DFT results

[r²SCAN+rVV10 with HSE06 band edges] Zn2TeSe (space group Cm), Te vacancy, site 2a at 0.68 0 0.54, in the growth that favours it most (remark: further charges may be stable): defect formation energy ΔH_D,q (q = +2, E_F = E_V) = 0.71 eV, defect formation energy ΔH_D,q (q = +1, E_F = E_V) = 2.10 eV, defect formation energy ΔH_D,q (q = 0, E_F = E_V) = 2.50 eV, defect formation energy ΔH_D,q (q = -1, E_F = E_V) = 4.22 eV, defect formation energy ΔH_D,q (q = -2, E_F = E_V) = 5.75 eV, defect formation energy ΔH_D,q (q = -3, E_F = E_V) = 8.56 eV
[r²SCAN+rVV10] Br2Cl4IrRb2 (space group No. 139): μ_0M = 0.047 T, degree of spin polarisation at the Fermi energy = -100 %
[r²SCAN+rVV10 with HSE06 band edges] Te (space group No. 148), substitutional N atom (N_Te), in the growth that favours it most: defect formation energy ΔH_D,q (q = +1, E_F = E_V) = 3.89 eV, defect formation energy ΔH_D,q (q = 0, E_F = E_V) = 3.80 eV, defect formation energy ΔH_D,q (q = -1, E_F = E_V) = 3.80 eV
[r2SCAN meta-GGA] Ba3Si5 (space group No. 63): imaginary part of the interband dielectric function at 0.5 eV = 15, imaginary part of the interband dielectric function at 0.75 eV = 18, imaginary part of the interband dielectric function at 1 eV = 13, imaginary part of the interband dielectric function at 1.25 eV = 12, imaginary part of the interband dielectric function at 1.5 eV = 11, imaginary part of the interband dielectric function at 2 eV = 8.3
[r²SCAN with HSE06 band edges] Mg5Ga2/6H-SiC(0001) contact (remark: this method failed its lab check): E_c − E_F at the interface = 0.89 eV, E_F − E_v at the interface = 2.02 eV
[r²SCAN+rVV10] AsAuCl6Fr2 (space group No. 225): E_above_hull = 91 meV atom⁻¹, density = 5.52 g/cm3, E_form (SOC) = -1.328 eV atom⁻¹
[HSE06 hybrid DFT] Zn2SnGeAs4 (space group I-4): ΔE_f = -0.25 eV atom⁻¹
[HSE06 hybrid DFT] BaGaSb (space group No. 156): ion-clamped dielectric constant = 18.9, refractive index = 4.35, birefringence δ = 0.955, reflectance R (hν < E_g) = 0.392, high-frequency polarizability α_∞ = 19.5 Å³ per formula unit
[r2SCAN meta-GGA] Mg2Ag9Ga (space group P4/mmm): ε_1 at 633 nm = -15, optical dielectric constant (imaginary part, 633 nm) = 4.2
[r²SCAN+rVV10] C10H10O4S2 (space group No. 2): average volume per atom = 9.6 Å3/atom [lab value: volume = 10.29 Å³/atom (296 K, diffraction)]
[r²SCAN+U] Ba8Mn8O23 (space group Amm2): ΔE_f = -2.55 eV atom⁻¹
[r²SCAN with HSE06 band edges] hexagonal Ga2S3 (space group P61), Ga on S's site, site 6a at 0.0 0.35 0.87 (remark: further charges may be stable): ZPL position for electron capture by a center of charge 0 = 1.63 eV, Franck–Condon relaxation energy on electron trapping by the 0 charge state = 0.61 eV, mean phonon energy ħω for electron capture at q = 0 = 28 meV, lower-bound estimate of the Huang–Rhys parameter S for electron trapping in charge state 0 = 21.5, classical energy barrier to non-radiative electron capture by the defect in charge state 0 = 0.42 eV, peak emission energy E_em for electron capture at charge 0 (if radiative) = 1.02 eV
[GGA-PBEsol] Cu3NiSc4(110) surface (space group No. 123), 11.2 Å film: calculated band-gap energy = 0.00 eV
[r²SCAN+rVV10] Ag2Cl8HfK (space group No. 2): K 3p electron count per atom (filled states) = 6.0, mean energy of the filled potassium 3p states measured from the Fermi level = -12.20 eV, Ag 4d electron count per atom (filled states) = 9.7, mean energy of the filled silver 4d states measured from the Fermi level = -2.43 eV, Hf 5d electron count per atom (filled states) = 2.4, Cl 3p electron count per atom (filled states) = 5.5
[r2SCAN meta-GGA] melt-quenched amorphous O0.6667Ti0.3333, Cl dopant on an O site (Cl_O), mean over sites (remark: the same calculation in HSE06 failed its lab check; a learned potential made the glass): transition level ε(1+/0) measured from the VBM = 2.93 eV, transition level ε(0/1-) measured from the VBM = 2.84 eV, transition level ε(1+/1-) measured from the VBM = 2.88 eV
[r²SCAN+rVV10] AgK2Sb (space group No. 63): rigidity modulus = 10.5 GPa, tensile modulus = 27.0 GPa, Poisson coefficient = 0.29, density = 3.83 g/cm3, bulk modulus of elasticity = 21.0 GPa, universal anisotropy factor A_U = 1.7
[r²SCAN+rVV10 and r²SCAN] Bi4Cu3La3 (space group No. 220): stiffness coefficient c11 = 134 GPa, stiffness coefficient c12 = 39.0 GPa, stiffness coefficient c44 = 47.2 GPa
[r²SCAN with HSE06 band edges] Cu6S8Se4Sn3Zn3 (space group No. 8), N dopant on a Se site (N_Se), site 2a at 0.22 0 0.42, in the growth that favours it most: defect formation energy ΔH_D,q (q = 0, E_F = E_V) = 3.10 eV, defect formation energy ΔH_D,q (q = -1, E_F = E_V) = 3.15 eV
[r²SCAN+rVV10] C2H6ClN5 (space group No. 19): hole effective mass along the b axis = 3.3 mₑ, effective mass of holes in the a direction = 12 mₑ, c-axis hole effective mass = 16 mₑ
[r²SCAN with spin–orbit coupling] Cu6S8TaV (space group No. 115) (remark: The undoped crystal's own electrons and holes change the coefficient by 10 μV/K or more up to 10¹⁸ per cm³ at 900 K, and the second set's often at heavier doping and lower temperature too. Those values hang on the gap, and on giving electrons and holes the same relaxation time. r2SCAN usually makes a gap too narrow. HSE06 gives these bands a gap of 2.14 eV): intrinsic a-axis thermopower at 600 K = 713 uV/K, intrinsic a-axis thermopower at 900 K = 588 uV/K, Seebeck coefficient along c at zero doping and T = 600 K = 584 uV/K, Seebeck coefficient along c at zero doping and T = 900 K = 495 uV/K
[GGA-PBEsol] Ag3Pt2Y (space group No. 44): ρ(300 K) = 24.4 μΩ cm
[r²SCAN+rVV10] CsPt2Se3 (space group No. 166): Cs-projected mean phonon frequency = 55 cm^-1, Pt-projected mean phonon frequency = 126 cm^-1, Se-projected mean phonon frequency = 178 cm^-1
[r2SCAN meta-GGA] Pb5Sn2Se7 (space group Immm), Immm order with 48% unlike pairs: ΔE_f = -0.60 eV atom⁻¹
[DD-r²SCANH] K2MgTiO4 (space group Pca21): calculated band-gap energy = 7.77 eV